{"formula": "Tl2PuTe3", "sg": "C2/m, monoclinic", "xc": "r²SCAN+rVV10", "NN Pu–Te separation [Å]": 3.07, "NN Tl–Te separation [Å]": 3.26}
{"formula": "LaAl", "sg": "Cmcm", "xc": "r2SCAN meta-GGA", "atomic volume [Å³/atom]": 26.6}
{"formula": "Ti5Sn3O", "sg": "P63/mcm", "xc": "r2SCAN meta-GGA", "bulk modulus K [GPa]": 129}
{"formula": "CdI2-type VI2", "case": "uniaxial strain ∥ [1-100]: +3%", "xc": "DFT-LDA", "maximum atom-resolved spin moment [μ_B]": 2.488, "ΔE vs. the undeformed cell [meV per atom]": 4.675, "uniaxial stress σ (positive in tension) [GPa]": 1.731}
{"formula": "La3CuO2S3", "sg": "Pnma, orthorhombic", "case": "S-on-O antisite defect (S(O)), 4c site (0.23, 0.25, 0.99), most favorable growth conditions for this defect", "xc": "r²SCAN with HSE06 band edges", "charge-state +2 formation energy (EF at the VB maximum) [eV]": 2.51}
{"formula": "Co4MnFe3", "sg": "Im-3m, cubic", "xc": "r2SCAN meta-GGA", "remark": "doubtful", "enthalpy of mixing ΔH_mix from the Pm-3m end members CoFe and CoMn [meV per atom]": -34.44}
{"formula": "C11H7Co2N3O7", "sg": "P-1, triclinic", "xc": "r²SCAN+rVV10", "magnetic moment [Bohr magnetons per atom]": 0.10}
{"formula": "Sc2VGaC", "sg": "P4/mmm, tetragonal", "xc": "r2SCAN meta-GGA", "Sc 3d projected DOS at the Fermi level (states/eV per Sc atom)": 0.32, "V 3d projected DOS at the Fermi level (states/eV per V atom)": 0.63, "Ga 4s projected DOS at the Fermi level (states/eV per Ga atom)": 0.007, "Ga 4p projected DOS at the Fermi level (states/eV per Ga atom)": 0.063, "C 2p projected DOS at the Fermi level (states/eV per C atom)": 0.027}
{"formula": "SrCa2Al6C6", "sg": "P-3m1", "xc": "evGW0 from r²SCAN", "evGW0 direct band gap [eV]": 2.21}
{"formula": "C5H8NO3PS", "sg": "P2_1/c, monoclinic", "xc": "r²SCAN+rVV10", "n(O 2p) per atom summed over filled states": 5.0, "occupied O 2p band center relative to the valence band maximum [eV]": -4.04, "n(N 2p) per atom summed over filled states": 3.5, "occupied N 2p band center relative to the valence band maximum [eV]": -7.17, "n(S 3p) per atom summed over filled states": 4.7, "occupied S 3p band center relative to the valence band maximum [eV]": -0.87}
{"formula": "CaIrPtGe2", "sg": "I-4m2", "xc": "r2SCAN meta-GGA", "g(EF) [per eV per atom]": 0.34}
{"formula": "Ca3LaAu4", "sg": "Im-3m, cubic", "xc": "r2SCAN meta-GGA", "E_form [eV/atom]": -0.83}
{"formula": "Ta2IrAl5", "sg": "C2/m, monoclinic", "case": "uniaxial strain ∥ [010]: +1.2%", "xc": "GGA-PBEsol", "computed bandgap [eV]": 0.00}
{"formula": "Sc6Ag5Sn", "case": "(001) film, around 7 Å thick, {110} surface in the parent cubic setting", "xc": "HSE06 hybrid DFT", "computed bandgap [eV]": 0.00}
{"formula": "Sn2GeSi", "sg": "P-3m1, trigonal", "case": "neutral Si vacancy (V(Si)), 32-atom cell, chemical potentials of the pure elements", "xc": "HSE06 hybrid DFT", "remark": "doubtful: it includes the strain energy of another functional's geometry", "defect formation energy [eV]": 0.25}
{"formula": "film of largely disordered Cu3La on a-ZrO2, with 7 interfacial O atoms per nm²", "xc": "r²SCAN with HSE06 band edges", "remark": "a learned potential made the glass; doubtful", "Schottky barrier Φp [eV]": 4.022}
{"formula": "alpha-PbO2-type SnO2", "xc": "MACE-MPA-0 (machine-learned potential)", "atomic volume [Å³/atom]": 12.3, "experimental value": "SnO2 (P42/mnm): volume = 11.91 Å³/atom (diffraction)"}
{"formula": "Y2InSn2", "sg": "P4/mbm, tetragonal", "xc": "r2SCAN meta-GGA", "Im ε_inter at ħω = 0.5 eV": 39, "Im ε_inter at ħω = 0.75 eV": 43, "Im ε_inter at ħω = 1 eV": 32, "Im ε_inter at ħω = 1.25 eV": 25, "Im ε_inter at ħω = 1.5 eV": 29, "Im ε_inter at ħω = 2 eV": 20}
{"formula": "Nb3B4", "sg": "Immm, orthorhombic", "case": "applied [010]–[100] shear of +1.5%", "xc": "r2SCAN meta-GGA", "near-Fermi-level density of states (DOS, window half-width ≈ 0.2 eV) [states/eV per atom]": 0.278, "ΔE vs. the undeformed cell [meV per atom]": 1.851, "τ [GPa]": 3.786}
{"formula": "Ba2NiAuN", "sg": "P4/mmm, tetragonal", "xc": "r2SCAN meta-GGA", "luminous transmittance of a 10 nm thick film [%]": 58, "width of the hyperbolic region [eV]": 0.00, "average interband dielectric loss factor ε″ over the 800–2500 nm band": 17}
{"formula": "TiRuIrGa", "sg": "F-43m, cubic", "xc": "HSE06+SOC", "undoped Seebeck coefficient at 300 K [μV K⁻¹]": 288, "undoped Seebeck coefficient at 600 K [μV K⁻¹]": 158, "undoped Seebeck coefficient at 900 K [μV K⁻¹]": 133}
{"formula": "AgCd2AlO4", "sg": "I-42m, tetragonal", "case": "Co at the Al position (Co(Al))", "xc": "DD-RSH-CAM", "(+1/0) defect level above the top of the valence band [eV]": 0.43, "(+1/0) defect level below the bottom of the conduction band [eV]": 2.03}
{"formula": "HgCdS2", "sg": "P-4m2, tetragonal", "case": "temperature: 300", "xc": "r²SCAN+rVV10", "largest eigenvalue of κ_lat (r2SCAN, phonon BTE, T = 300 K) [W m⁻¹ K⁻¹]": 1.13, "isotopically pure average lattice thermal conductivity at 300 K (r2SCAN, BTE) [W m⁻¹ K⁻¹]": 0.97, "Γ_4ph/Γ_total of heat-carrying phonons (r2SCAN+vdW, 300 K) [%]": 45, "κ-weighted median phonon MFP (r2SCAN, BTE, 300 K) [nm]": 5.5, "lattice thermal conductivity along the a axis at 300 K from the Boltzmann transport equation with r2SCAN [W m⁻¹ K⁻¹]": 1.13, "b-axis κl at T = 300 K obtained by solving the BTE with the r²SCAN functional [W m⁻¹ K⁻¹]": 1.13}
{"formula": "ScHf2Zn", "sg": "I4/mmm, tetragonal", "xc": "r2SCAN meta-GGA", "resistivity–mean free path product along the worst axis [×10⁻¹⁶ Ω m²]": 41.5, "spin polarisation of the current [%]": -6}
{"formula": "non-crystalline As0.34Se0.23S0.22Ag0.21", "xc": "r²SCAN+rVV10", "remark": "a learned potential made the glass", "volumetric mass density [g/cm3]": 5.16}
{"formula": "InN(11-20)/SnO(001) interface", "xc": "r²SCAN+rVV10", "work per unit area to separate the interface into two free surfaces [J/m²]": 0.63, "shortest nearest-neighbour distance across the interface [Å]": 2.20, "interface dipole (ID) [eV]": 0.47}
{"formula": "Mg5Al7O16", "sg": "P2/m, monoclinic", "xc": "r2SCAN meta-GGA", "magnetic moment [Bohr magnetons per atom]": 0.04}
{"formula": "Cu2GeSeS2", "sg": "Cc, monoclinic", "xc": "r²SCAN+rVV10", "bulk modulus K [GPa]": 81}
{"formula": "Rb3W2Cl9", "sg": "P6_3/mmc, hexagonal", "xc": "r²SCAN+U+rVV10", "linear strain along a (%) per 1% increase in volume": 0.29, "Δc/c0 in percent at a ΔV/V0 of 1%": 0.43}
{"formula": "ZnInAlF6", "sg": "Imma, orthorhombic", "case": "electrons", "xc": "HSE06+SOC", "S (900 K, doping 1e+18 cm⁻³) [μV K⁻¹]": -746, "S (900 K, doping 1e+19 cm⁻³) [μV K⁻¹]": -548, "S (900 K, doping 1e+20 cm⁻³) [μV K⁻¹]": -350, "S (900 K, doping 1e+21 cm⁻³) [μV K⁻¹]": -158}
{"formula": "LaTiGe3", "sg": "P63/mmc", "case": "(0001) surface, ending in Ti over LaGe3 and, on the other side, ending in LaGe3 over Ti", "xc": "r2SCAN meta-GGA", "avg. surface energy γs [J/m²]": 1.30, "azimuthally averaged mean surface stress (tensile > 0) [N/m]": 0.3}
{"formula": "Ti3C", "sg": "Immm, orthorhombic", "xc": "GGA-PBEsol", "atomic volume [Å³/atom]": 14.2}